Calculated properties

1. tetragonal SnNi$_3$ (space group I4/mmm, #139): HSE volume per atom 12.5 A^3/atom; vs experiment: SnNi3 (Fm-3m): volume 13.37 Å³/atom (diffraction)
2. TiMoPtAl3 (space group Amm2): GGA-PBEsol volume per atom 14.9 A^3/atom
3. cubic LiLuNiSn (space group F$\bar{4}$3m, #216), +2% biaxial strain in the (001) plane: SevenNet-l3i5 (machine-learned potential) volume per atom 17.1 A^3/atom
4. BaBi4Ti4O15 (space group I4/mmm): r²SCAN volume per atom 12.6 A^3/atom
5. NbTe4 (space group P4/mcc): r2SCAN+rVV10 volume per atom 29.4 A^3/atom; vs experiment: volume 28.88 Å³/atom (diffraction)
6. tetragonal SrHfNiAs$_2$ (space group I$\bar{4}$m2, #119): r2SCAN+rVV10 volume per atom 21.3 A^3/atom
7. monoclinic Cu$_8$Zn$_2$Al (space group C2/m, #12): r²SCAN volume per atom 12.0 A^3/atom
8. Sr3FeMoO7 (space group I4mm): r2SCAN+U volume per atom 13.5 A^3/atom
9. hexagonal KZnAs (space group P$\bar{6}$m2, #187): HSE volume per atom 27.0 A^3/atom; vs experiment: KZnAs (P63/mmc): volume 26.43 Å³/atom (diffraction)
10. Rb3LaCl6 (space group R-3): GGA-PBEsol volume per atom 37.2 A^3/atom
11. orthorhombic ScIrGa$_2$ (space group Cmcm, #63): r2SCAN-L volume per atom 16.8 A^3/atom
12. rhombohedral SmHIBr (space group R3m, #160): r2SCAN+rVV10 volume per atom 25.4 A^3/atom
13. tetragonal YRh$_4$Zn$_8$ (space group I4/mmm, #139): r²SCAN volume per atom 15.3 A^3/atom
14. triclinic La$_4$Pd$_3$Rh (space group P$\bar{1}$, #2): r²SCAN volume per atom 25.1 A^3/atom
15. tetragonal BeAgVO$_4$ (space group I$\bar{4}$, #82): SevenNet-l3i5 (machine-learned potential) volume per atom 13.5 A^3/atom
16. LaSbO4 (space group I41/a): MS-B86bl volume per atom 14.7 A^3/atom
17. rhombohedral Mg$_2$Sc$_3$MnS$_8$ (space group R$\bar{3}$m, #166), at 1 GPa: PET-OMat-S (machine-learned potential) volume per atom 21.0 A^3/atom
18. trigonal Li$_2$HfF$_6$ (space group P$\bar{3}$1m, #162): r²SCAN volume per atom 10.9 A^3/atom; vs experiment: volume 11.06 Å³/atom (293 K, diffraction)
19. double perovskite barium erbium niobate: r2SCAN0 volume per atom 14.7 A^3/atom
20. monoclinic Cs$_2$Rb$_3$Ti$_8$O$_{18}$ (space group Pm, #6): r²SCAN volume per atom 14.5 A^3/atom
21. ScRuNiAl (space group F-43m): HSE volume per atom 14.1 A^3/atom
22. Mn3Al4Si3 (space group P4/nmm): r²SCAN volume per atom 12.4 A^3/atom
23. trigonal CoAuPd$_4$Sn$_6$ (space group P$\bar{3}$m1, #164): GGA-PBEsol volume per atom 19.6 A^3/atom
24. monoclinic Hg$_2$GeTe$_4$ (space group C2, #5): r²SCAN volume per atom 33.6 A^3/atom